Calculated properties

Ga6AgCa (No. 123), pressurized to 5 GPa by BEEF-vdW -> volume 19.5 Å³ per atom
VS2 (No. 186) by rVV10 (remark: not the ground state; doubtful) -> volume 17.7 Å³ per atom
Sb2OF8 (No. 12) by r2SCAN+rVV10 -> volume 15.8 Å³ per atom
C18H6F18N2 (No. 2) by r2SCAN+rVV10 -> volume 10.4 Å³ per atom [lab value: volume = 11.07 Å³/atom (100 K, diffraction)]